Calculated properties

| Crystal | Symmetry | Case | lab value | Theory | Remark | V/N [Å³/atom] |
|---|---|---|---|---|---|---|
| ScMo2N4 | P63/mmc, No. 194 | - | - | r²SCAN | - | 10 |
| L21 Fe2MnSi | - | - | volume = 10.92 Å³/atom (diffraction) | vdW-DF-cx | - | 11 |
| KNaGa2O4 | C2 | - | - | HSE06 | - | 14 |
| Mg2LuTaO6 | R3, No. 146 | - | - | GGA-PBEsol | - | 11 |
| NiTi2Te4 | P2/c | - | - | r²SCAN | - | 23 |
| half-Heusler GdPdBi | - | - | - | AM05 | - | 25 |
| Zn2Al3CrO8 | R-3m, No. 166 | - | - | r2SCAN+U | - | 10 |
| ErFeC2 | Amm2, No. 38 | - | - | HSE03 | doubtful | 12 |
| AgAlS2 (silver aluminium sulfide) | P-4m2, No. 115 | - | AgAlS2 (P3m1): volume = 18.14 Å³/atom (diffraction) | HSE06 | - | 21 |
| TiRhPdIn | I-4m2, No. 119 | - | - | r²SCAN | - | 16 |
| HfNi2Si2 | I4/mmm, No. 139 | uniaxially strained by +2% along [001] | - | PET-OMat-S (machine-learned potential) | - | 14 |
| La4Co2Ni5 | P2/m, No. 10 | - | - | r²SCAN | - | 19 |